First-principles data

1. V5Ti3MgO16 [No. 1]: r2SCAN+U calculated E_gap 0.75 eV
2. Sr2Pb4O4BrCl3 [P1], -1% biaxial strain in the (001) plane: r2SCANh calculated E_gap 3.31 eV
3. CdO [Fm-3m]: GGA-PBEsol calculated E_gap 0.00 eV; vs experimental value: optical gap = 2.3 eV (undoped)
4. Hf2SrF11 [No. 72]: r2SCAN meta-GGA calculated E_gap 0.00 eV
5. scandium phosphate [No. 14], constrained to the ScSbO4 lattice: HSE06 hybrid DFT calculated E_gap 3.81 eV; vs experimental value: unstrained ScPO4 (I41/amd): optical gap = 7.5 eV (powder, exciton peak in VUV luminescence excitation spectrum)
6. Ti11NiO24 [No. 71]: HSE06 hybrid DFT calculated E_gap 1.46 eV
7. C36H26Cd2Cl4N8 [No. 2]: r2SCAN+rVV10 calculated E_gap 2.28 eV
8. SrCuSn [P4/nmm]: HSE06 hybrid DFT calculated E_gap 0.00 eV
9. C17H22B10 [No. 2], at a pressure of 2 GPa: HSE06+D3 calculated E_gap 2.56 eV
10. FeSi-type osmium monosilicide [No. 198], at the r²SCAN equilibrium geometry: HSE06 with spin-orbit coupling calculated E_gap 0.77 eV; vs experimental value: band gap = 0.34 eV (cubic FeSi type, 300 K)
11. Mn3LaRa4O12 [No. 166]: HSE06 hybrid DFT calculated E_gap 0.27 eV
12. Al3RhRu2(10-10) surface [No. 164], film thickness 14.6 Å: r2SCAN meta-GGA calculated E_gap 0.00 eV
13. GaSCl [No. 11]: HSE06+D3 calculated E_gap 4.00 eV
14. La2BaO4 [No. 227]: r2SCAN meta-GGA calculated E_gap 3.95 eV
15. C16H14CaN2O4 [No. 15]: HSE06 hybrid DFT calculated E_gap 3.62 eV
16. MoZrGe [No. 189]: r2SCAN meta-GGA calculated E_gap 0.00 eV
17. Mg2Be(CN2)3 [Pc]: HSE06 hybrid DFT calculated E_gap 4.89 eV
18. CdCs2I3Br [No. 71]: HSE06 hybrid DFT calculated E_gap 2.70 eV
19. Cu2MnTeO6 [R3]: r2SCAN+U calculated E_gap 0.00 eV
20. SrFeBi2O6 [R3], spins parallel: AM05 calculated E_gap 0.00 eV
21. CaSrBa2Se4 [No. 10], constrained to the Ba2SrCaTe4 lattice: DD-r2SCANH calculated E_gap 3.84 eV
22. vanadium pentachloride [No. 2]: HSE06 hybrid DFT calculated E_gap 2.00 eV
23. zinc metasilicate [No. 38]: GGA-PBEsol calculated E_gap 2.88 eV
24. ZrSi2C3 [No. 44]: HSE06 hybrid DFT calculated E_gap 1.11 eV
25. TaAg2SbO6 [No. 69]: r2SCAN+rVV10 calculated E_gap 1.64 eV
26. IrSnTe [No. 14]: G0W0 with spin-orbit coupling calculated E_gap 0.84 eV
27. ZnNi3Pa2Ge4 [No. 115]: r2SCAN meta-GGA calculated E_gap 0.00 eV
28. TiTa2O6 [No. 12], C2/m site ordering, fraction of unlike pairs = 67%: GGA-PBEsol calculated E_gap 0.00 eV
29. ZnBaSe2 [No. 84]: HSE06 hybrid DFT calculated E_gap 2.84 eV
30. cadmium indium telluride [No. 121]: HSE06 hybrid DFT calculated E_gap 1.35 eV; vs experimental value: CdIn2Te4 (I-4): band gap = 1.15 eV (indirect)
31. InGaAlTe3 [Cm], +0.8% biaxial strain in the (001) plane: rev-vdW-DF2 calculated E_gap 0.96 eV
32. UEuO4 [No. 166]: HSE06 hybrid DFT calculated E_gap 0.73 eV